compound; symmetry; case; functional; remark; result; experimental value
NpNaCl5; C2/c; -; r2SCAN+rVV10; -; "energy above hull (E_hull) 53 meV/atom; atomisation energy per atom 3.94 eV per atom; mass density 3.48 g cm⁻³; ΔE_f with SOC -2.132 eV per atom"; -
Mn4AuSiC2; P-6m2; -; r²SCAN; -; ρλ along the worst axis 52.2 ×10⁻¹⁶ Ω m²; -
SrErCuS3; Cmcm; -; r²SCAN; -; "effective electron mass in the a direction 0.37 mₑ; electron effective mass along b 0.86 mₑ; effective electron mass in the c direction 0.99 mₑ"; -
Sn2PbTe3 (010); Immm; 15.9 Å film; r²SCAN; -; surface formation energy 0.21 J/m²; -
GaInY4O; Cmcm; -; r²SCAN; -; "number of 4d electrons per yttrium atom in filled states 1.8; occupied Y 4d band center relative to the Fermi level -2.17 eV; number of 5s electrons per indium atom in filled states 1.2; occupied In 5s band center relative to the Fermi level -5.66 eV; number of 5p electrons per indium atom in filled states 2.7; occupied In 5p band center relative to the Fermi level -1.47 eV"; -
PuMg2Sb2; P-3m1; -; HSE06; -; theoretical band gap in one spin channel 1.27 eV; -
Ti3N4; R-3m; -; r²SCAN; doubtful; lowest optical phonon frequency at Γ (imaginary shown as negative) -123.5 1/cm; -
cubic LaCoO3; Pm-3m; -; BLYP; -; theoretical band gap 0.00 eV; LaCoO3 (R-3c): band gap = 0.3 eV (at an unstated temperature, by optical conductivity)